First-principles data

[r2SCAN+rVV10] ThNaRbCl6 (P-31c, #163): volume = 33.4 Å³ per atom
[r2SCAN+rVV10] Mo16V16O87Te (Cm, #8): volume = 13.9 Å³ per atom
[r2SCAN] ScAl4N5 (Immm), -1.2% biaxial strain in the (001) plane: volume = 8.8 Å³ per atom
[PBEsol] La3Te2S (P-3m1, #164): volume = 29.7 Å³ per atom
[r2SCAN] CoIn6Sn2 (P-62m): volume = 23.9 Å³ per atom
[r2SCAN+U] Pu2LiKO4 (Cmcm, #63): volume = 15.7 Å³ per atom
[r2SCAN] Ga2Ge2O7 (P21/c, #14): volume = 11.9 Å³ per atom
[PET-MAD-S 1.6 (machine-learned potential)] BiLiH6 (P312, #149): volume = 10.9 Å³ per atom
[r2SCAN] Rh4Cr (I4/mmm, #139): volume = 13.6 Å³ per atom
[HSE06+D3(BJ)] PdNbTaS6 (Cm, #8): volume = 18.1 Å³ per atom
[r2SCAN] RbMnRuAs2 (I-4m2): volume = 22.6 Å³ per atom
[PET-MAD-S 1.6 (machine-learned potential)] Ca2Cs2SbAs (P4mm, #99): volume = 40.1 Å³ per atom
[EAM (force field)] Al5W (R32, #155) (remark: doubtful: it relaxed to a cell whose proportions differ from the given one's by over 8%): volume = 17.0 Å³ per atom
[r2SCAN] K2ZrB2O6 (R-3m, #166): volume = 12.8 Å³ per atom [measured: volume = 12.83 Å³/atom (diffraction)]
[r2SCAN+rVV10] Rb3ZnBr6 (Cmc21): volume = 39.0 Å³ per atom
[r2SCAN] ZnBaPF (P4/nmm, #129): volume = 20.4 Å³ per atom [measured: volume = 20.42 Å³/atom (293 K, diffraction)]
[rev-vdW-DF2] beta-MoB, under biaxial strain of +1.6% in the (001) plane: volume = 10.5 Å³ per atom [measured: unstrained MoB (I41/amd): volume = 10.23 Å³/atom (diffraction)]
[r2SCAN] NbNaKCl2Br4 (Cm, #8), 1/1 superlattice: volume = 29.5 Å³ per atom
[r2SCAN] Ga7InCa2 (P-4m2, #115): volume = 20.9 Å³ per atom
[r2SCAN+U] NpFr4F10 (I4/m, #87): volume = 24.8 Å³ per atom
[EAM (force field)] W7Ti2 (P-3m1, #164), +2.4% uniaxial strain parallel to [1-100]: volume = 16.5 Å³ per atom
[r2SCAN] Mg2GeS4 (Pnma): volume = 20.6 Å³ per atom
[PBEsol] Ga4C2SSe (I-4, #82) (remark: doubtful: two programs disagree under PBEsol): volume = 16.2 Å³ per atom
[r2SCAN+rVV10] PtHfS4 (P2/m, #10): volume = 20.6 Å³ per atom
[r2SCAN] PtPd2Ni (P4mm, #99): volume = 14.0 Å³ per atom
[r2SCAN] AlGa2AgCa (I-4m2, #119): volume = 19.9 Å³ per atom
[PBEsol] MoCrAs2 (Pmc21, #26): volume = 14.7 Å³ per atom
[PET-MAD-S 1.6 (machine-learned potential)] Pb2AuPtLa (P4/nmm, #129): volume = 25.2 Å³ per atom
[r2SCAN] PbCoRuO6 (P312, #149), under 8 GPa pressure: volume = 10.7 Å³ per atom
[r2SCAN] Sn2PtCs (Cmcm, #63): volume = 31.4 Å³ per atom
[r2SCAN+U] Cr3LiO8 (C2/m, #12): volume = 11.7 Å³ per atom
[PET-OMAD-S+D3(BJ) (machine-learned potential)] Cs2SiAsP (Ima2, #46): volume = 31.0 Å³ per atom